DFT results

- NaPdGa [Pnma, orthorhombic]: DFT-r2SCAN heat of formation -0.42 eV/atom
- Rb<sub>2</sub>Ni<sub>5</sub>Se<sub>5</sub> [I4/m, tetragonal], u: 8.0, double counting: fixed, kelvin: 600: PBEsol+DMFT at 600 K with U = 8 eV and a fixed double counting smaller of the magnetic-ion shares of the valence and conduction band edge states in DMFT, taken as 0 when no gap exists or a wide band sets it 0.0 %
- ZrTiO<sub>4</sub>(100) slab [C2/m, monoclinic], 15.4 Å slab: rigid-ion Morse (force field) surface energy γ 1.63 J/m^2
- Ti2NbCu [P4/mmm]: DFT-PBE density ρ 6.52 g/cm³, cohesive energy E<sub>c</sub> 5.30 eV/atom, electronic DOS g(E<sub>F</sub>) 1.26 per eV per atom
- Li<sub>2</sub>AuIn [F-43m, cubic]: DFT-r2SCAN smallest principal plasma frequency ħω_p 7.57 eV, flat-surface solar absorptance 17 %, plasmonic FOM (−Re ε/Im ε) at 633 nm 4.45, reflectance R at λ = 633 nm 90 %, visible light transmission (VLT) at 10 nm film thickness 61 %
- Pb<sub>2</sub>PdF<sub>6</sub> [Cmce, orthorhombic]: r²SCAN+rVV10 density ρ 7.32 g/cm³, decomposition energy (negative if stable) 5 meV atom⁻¹, cohesive energy E<sub>c</sub> 3.97 eV/atom
- GaP, +0.8% (001) biaxial strain: PET-OMAD-S (machine-learned potential) energy relative to the unstrained structure 0.888 meV atom⁻¹, mean in-plane stress (negative in compression) 0.911 GPa
- Ti [P6/mmm], -0.5% biaxial strain in the (0001) plane: DFT-r2SCAN density of states within about 0.2 eV of the Fermi energy 0.807 states/eV per atom, average band velocity magnitude at E<sub>F</sub> 2.332 10⁵ m/s, ħω_p (directional average) 2.949 eV, ab-plane unscreened plasma frequency 2.921 eV, unscreened plasma frequency along c 3.002 eV, direction-averaged ρλ 16.61 10⁻¹⁶ Ω m²; vs lab value: unstrained Ti (P63/mmc): plasma energy 2.52 eV (Drude fit by eye to infrared optical constants)
- PbIBr [R-3, rhombohedral]: DFT-PBE magnetic moment per atom 0.00 μ_B/atom
- Na<sub>2</sub>NiO<sub>2</sub> [Cmc2<sub>1</sub>, orthorhombic]: DFT-r2SCAN density ρ 3.90 g/cm³, decomposition energy (negative if stable) -54 meV atom⁻¹, cohesive energy E<sub>c</sub> 3.88 eV/atom
- Li2TlYO4 [I-4m2]: DFT-r2SCAN (remark: without LO-TO splitting) highest Γ-point phonon frequency 477 1/cm
- Nb(BF<sub>4</sub>)F<sub>4</sub> [Pmmn, orthorhombic]: DFT-r2SCAN density ρ 3.13 g/cm³, cohesive energy E<sub>c</sub> 5.14 eV/atom
- WMoS<sub>2</sub>Se<sub>2</sub> [Pm, monoclinic], 2D slab, 2-layer slab: PBE+D3(BJ) cleaving energy 0.62 J/m^2
- CoNiPtCu3 [P3m1], 2 + 2 superlattice: DFT-PBEsol largest single-site spin moment (m<sub>max</sub>) 1.719 μ_B
- strontianite (SrCO<sub>3</sub>) [Pnma, orthorhombic]: DFT-r2SCAN magnetic moment per atom 0.00 μ_B/atom
- BaCuSi<sub>2</sub>O<sub>6</sub> [P4/mmm, tetragonal]: r²SCAN+rVV10 bulk modulus B<sub>0</sub> 95 GPa